Computed values

## K2GaAsI6 [No. 146]
r²SCAN+rVV10 results
theoretical min. direct gap: 0.24 eV
theoretical band gap with SOC: 0.08 eV

## YSc3Fe6Si2 [No. 156]
DFT-r2SCAN results
density: 5.66 g/cm3
energy above the convex hull of competing phases: 37 meV per atom
cohesive energy of the solid: 4.84 eV atom⁻¹
density of states at the Fermi level: 0.16 per eV per atom

## Zr2CoSi [No. 26]
DFT-r2SCAN results
theoretical band gap: 0.00 eV

## Ta4C3 [R3m]
Eliashberg theory (on r²SCAN's linear response, with PBEsol's spin-orbit correction) results
linear specific heat coefficient γel (r2SCAN, incl. any SOC correction): 3.06 mJ/(mol K²)
anisotropic Eliashberg Tc (r2SCAN, with any spin-orbit correction): 0.0 K
λe-ph: 0.21
superconducting critical temperature Tc from the isotropic Eliashberg equations: 0.0 K
r2SCAN λ⟨ω²⟩ with spin-orbit correction where applied: 380 meV²
α²F-weighted log-average phonon energy from r2SCAN, including any correction for SOC: 24.3 meV

## C14H14MnN2O5S2(001) surface [No. 15], top layer H (out of CHS), then half a layer of H, CS (out of CHS), H, C, 2 C, O, CH, C, HO, C, N, H, H, MnO, H, H, N, C, HO, C, CH, O, 2 C, C, H and CHS, from the bulk band edges
r²SCAN+rVV10 results
surface EA: 2.29 eV

## Rb2CuPu3O12 [No. 2]
DFT-r2SCAN results
magnetic moment: 0.06 Bohr magnetons per atom

## SrCa3Te4 [No. 65]
r²SCAN+rVV10 results
√⟨u²⟩ per Cartesian component for Sr at 0 K: 0.044 angstrom
√⟨u²⟩ per Cartesian component for Ca at 0 K: 0.055 angstrom
√⟨u²⟩ per Cartesian component for Te at 0 K: 0.040 angstrom

## RbAlPH [No. 186]
DFT (LDA) results
formation energy from the elements: -0.54 eV atom⁻¹

## tetragonal BaCu2O2(001) covered by cubic iridium triphosphide (100)
r²SCAN+rVV10 results
interfacial work of separation: 1.62 J/m²
shortest nearest-neighbor distance across the interface: 1.59 angstrom
interface dipole Δ: 3.21 eV

## ZrHfGe2O8 [No. 71], at 5 GPa
DFT-HSE06 results
theoretical band gap: 3.35 eV

## Y2Cu2O5 [No. 33]
DFT-r2SCAN results
me*: 9.90 m0

## Sc8As3P3S [No. 166]
DFT-r2SCAN results
imaginary part of the interband dielectric function at 3 eV: 10
imaginary part of the interband dielectric function at 5 eV: 8.2

## lithium superoxide [No. 205], at 2.5 GPa
DFT-r2SCAN results
atomic volume: 8.7 A^3/atom
expt.: LiO2 (Fm-3m) at ambient pressure: volume 8.59 Å³/atom (diffraction)

## YTaRu2Os2Sn2 [No. 115]
DFT-r2SCAN results
shear elastic modulus: 113 GPa
Young's modulus (Y): 286 GPa

## BiMgVO5 [No. 14], Si_V
r²SCAN with HSE06 band edges results
remark: further charges may be stable
PL band width W(300 K) for electron capture by the 0 state: 0.70 eV

## Ca2PbHfO6 [P21/c]
DFT-r2SCAN results
electron mass parallel to the b-axis: 0.54 m0
electron effective mass at 14° from the normal to the ab plane: 0.55 m0
electron effective mass along a direction 14° from [100]: 0.76 m0

## Y2N(10-14) surface [No. 166]
DFT-r2SCAN results
surface energy σ: 1.04 J/m²

## CaFeCoC2 [No. 119]
DFT-r2SCAN results
density of states at the Fermi level: 0.40 per eV per atom

## TiAgB [No. 164]
DFT-r2SCAN results
CIELAB lightness L*: 75
a* (CIELAB colour): 3
CIELAB yellow-blue coordinate b*: 10
C*ab: 11

## C7H3Br2NO [P-1]
r²SCAN+rVV10 shifted to the HSE06 gap results
n (λ = 589 nm, E at 36° to a): 1.57
n (λ = 589 nm, E at 41° to b): 2.07
n(589 nm) at 40° from c: 2.16

## alpha-magnesium sulphate, V_Mg, in the growth that favours it most
r²SCAN with HSE06 band edges results
remark: further charges may be stable
defect formation energy ΔHD,q (q = -1, EF = EV): 4.41 eV
defect formation energy ΔHD,q (q = -2, EF = EV): 7.21 eV

## a-Ge48As13Te39
r²SCAN with HSE06's shift results
remark: a learned potential made the glass
refractive index at 1550 nm: 4.786

## potassium auride [No. 221]
DFT-r2SCAN results
CIELAB lightness L*: 65
a* (CIELAB colour): -1
CIELAB yellow-blue coordinate b*: -3
C*ab: 4

## Ca2MgSb2 [No. 14]
DFT-HSE06 results
theoretical min. direct gap: 1.34 eV
theoretical band gap with SOC: 1.19 eV
theoretical lowest direct bandgap including spin-orbit interaction: 1.19 eV